Compound; Symmetry; Case; Functional; Remark; Result; lab value
Ra2CaNpO6; C2/m; -; r2SCAN+U; -; "electric field gradient V_zz at Ra -4.30 ×10²¹ V/m²; quadrupole asymmetry parameter for radium 0.67; electric field gradient V_zz at Ca 0.194 ×10²¹ V/m²; quadrupole asymmetry parameter for calcium 0.88; modulus of the calcium nuclear quadrupole coupling e²Qq/h 0.191 MHz; highest nuclear quadrupole resonance frequency of calcium 0.038 MHz"; -
stannite-type Cu2CdSnS4; -; -; HSE06; -; computed bandgap 1.2 eV; band gap = 1.38 eV (tetragonal)
wurtzite AlN; P63mc; Si on Al's site, in the growth that favours it most; r2SCAN with HSE06 band edges; further charges may be stable; "formation energy in the +1 charge state with the Fermi level at the valence band maximum -3.08 eV; formation energy in the -1 charge state with the Fermi level at the valence band maximum 8.36 eV"; -
C40 TaSi2; P6422; (11-20) surface, 5.6 Å film; PBEsol; -; γ_surf 2.6 J/m²; -
ZrAgZn14; Amm2; -; r2SCAN; -; "Zn–Zn nearest-neighbor distance 2.57 Å; shortest Ag–Zn bond length 2.69 Å; shortest Zr–Zn bond length 2.76 Å"; -
In4Sn3O12; P1; Zr on In's site, site 1a at 0 0 0; HSE06; further charges may be stable; "donor level (0/+) above E_v 2.75 eV; donor ionization energy (0/+) 0.00 eV"; -
RbAgSnBr4; P21/m; -; r2SCAN+rVV10; -; "electric field gradient V_zz at Rb -3.86 ×10²¹ V/m²; quadrupole asymmetry parameter for rubidium 0.12; modulus of the rubidium nuclear quadrupole coupling e²Qq/h 12.5 MHz; highest nuclear quadrupole resonance frequency of rubidium 6.25 MHz; electric field gradient V_zz at Ag -5.57 ×10²¹ V/m²; quadrupole asymmetry parameter for silver 0.48"; -
Ru4Ga3Ge; Pmmm; -; r2SCAN; metallic, and in good metals electrons carry most of the heat; "B/G 2.34; longitudinal wave velocity 5.80 km s⁻¹; transverse wave speed c_T 3.02 km s⁻¹; Debye-averaged speed of sound 3.38 km s⁻¹; Debye temperature 423 K; κ_L,min 1.2 W/(m·K)"; -
α-quartz SiO2; P3221; B on Si's site next to Hf on Si's site; HSE06; -; "acceptor ionization energy (-/0) 2.06 eV; acceptor level (-/0) below E_c 5.72 eV"; -
Sn2TaSe4Te2; C2/m; (001) biaxial strain, ε = +1%; rVV10; -; "maximum distance from Se to its first-shell neighbors 2.870 Å; ε_zz (z normal to the (001) plane) -1.083 %"; -
Sr6Fe(CN2)2N3; P2_12_12; -; r2SCAN and PBEsol+U; -; "C44 22.0 GPa; C55 27.1 GPa; C66 31.0 GPa"; -
WIr; I41/amd; -; r2SCAN-L; -; cell volume per atom 15 Å³ per atom; WIr (Pmma): volume = 14.78 Å³/atom (diffraction)
Ba2Au4InSi3; P-4m2; -; r2SCAN; -; bulk elastic modulus 80 GPa; -
LaWN3; R3c; p-type carriers; r2SCAN + spin-orbit coupling; The undoped crystal's own electrons and holes change the coefficient by 10 μV/K or more up to 10¹⁸ per cm³ at 900 K, and the second set's often at heavier doping and lower temperature too. Those values hang on the gap, and on giving electrons and holes the same relaxation time. r2SCAN usually makes a gap too narrow. HSE06 gives these bands a gap of 1.91 eV; "S at carrier concentration 1e+18 cm⁻³ and T = 600 K 737 μV/K; S at carrier concentration 1e+19 cm⁻³ and T = 600 K 539 μV/K; S at carrier concentration 1e+20 cm⁻³ and T = 600 K 342 μV/K; S at carrier concentration 1e+21 cm⁻³ and T = 600 K 160 μV/K"; -
Cs2HgSe2; Pbam; for T = 300 K; r2SCAN+rVV10; -; "wavenumber below which modes carry 50% of the heat in a polycrystal with 100 nm grains 25 1/cm; wavenumber below which modes carry 90% of the heat in a polycrystal with 100 nm grains 61 1/cm"; -
CsBeVSe3; Cmcm; -; r2SCAN+rVV10; -; electron band mass 1.60 m_e; -
cubic BSb; -; -; HSE06 with spin-orbit coupling where it matters, averaged at 300 K, over all directions; -; HSE06 mean hole effective mass m_h* 0.32 m_e; -
Ag4InP10 (10-14) surface; R3m; top layer 3 P, then In and, on the other side, top layer 3 P, then Ag; r2SCAN; -; "mean surface energy γ 0.58 J/m²; isotropic part of the mean tensile surface stress -0.4 N/m"; -
Sn4PbSeTe4; R3m; -; r2SCAN; -; E_f -0.3 eV/atom; -
CaPd3V4O12; R-3; -; r2SCAN+U; -; "plasma frequency 0.24 eV; rms electron group velocity at E_F 0.79 ×10⁵ m/s; resistivity–mean free path product (ρλ) 809 ×10⁻¹⁶ Ω m²; minimum plasma frequency 0.21 eV; plasma frequency along the direction where it is highest 0.28 eV; product of resistivity and electron mean free path along the most favourable axis 655 ×10⁻¹⁶ Ω m²"; -
Sr2CuF6; Cmce; for T = 300 K; r2SCAN; -; "wavenumber below which modes carry 50% of the heat in a polycrystal with 100 nm grains 76 1/cm; wavenumber below which modes carry 90% of the heat in a polycrystal with 100 nm grains 220 1/cm"; -
Rb2Te; P6_3/mmc; -; r2SCAN+rVV10; without LO-TO splitting; highest optical phonon frequency at Γ 112 1/cm; -
Sc(TeO3)F; Pnna; -; r2SCAN; -; net magnetic moment μ 0.0 μ_B/atom; -
TiTc2Sb; Fm-3m; spin-orbit: if heavy; the bands' velocities (r2SCAN, with PBEsol's spin-orbit correction); -; bare plasma frequency from the r2SCAN functional, after any correction for spin-orbit effects 4.24 eV; -
ErTmO2S; P3m1; -; r2SCAN shifted to the HSE06 gap; -; "n_∞ 2.15; high-frequency dielectric constant 4.63; n at 589 nm 2.21; long-wavelength birefringence 0.001; birefringence (λ = 589 nm) 0.000; constringence 31"; -
SrLaPt8B2; P6/mmm; -; r2SCAN; -; "C11 281 GPa; C12 134 GPa; C13 128 GPa; C33 326 GPa; C44 53.4 GPa"; -
BaHI; P4/nmm; n-type conduction; r2SCAN + spin-orbit coupling; -; "maximum S²σ/τ at 300 K 3.1 ×10¹⁰ W/(m K² s); maximum S²σ/τ at 600 K 8.8 ×10¹⁰ W/(m K² s); maximum S²σ/τ at 900 K 17 ×10¹⁰ W/(m K² s)"; -
Hf2Zr; Cmcm; -; r2SCAN; -; "volume-normalised absorption cross-section of a small spherical particle in water over 400–700 nm 11 μm²/μm³; volume-normalised absorption cross-section of a small spherical particle in water over 700–1350 nm 4.1 μm²/μm³"; -
Y8Ge3AsTe4; R-3m; -; r2SCAN+rVV10; -; "hyperbolic spectral bandwidth Δ(ħω) 0.00 eV; average interband ε₂ between 800 and 2500 nm 4.4"; -
Mg2Co3CrS8; R-3m; -; r2SCAN; -; "in-plane (ab) hole effective mass 4.9 m_e; hole mass parallel to the c-axis 7.0 m_e"; -
Ti3Au; I4/mmm; -; TPSS; -; E_f -0.2 eV/atom; -
Fe(SO4)F; C2/c; -; r2SCAN+U; -; "average QTAIM atomic volume of Fe 7.3 Å³; average QTAIM atomic volume of S 3.3 Å³; average QTAIM atomic volume of O 14.6 Å³; average QTAIM atomic volume of F 13.9 Å³"; -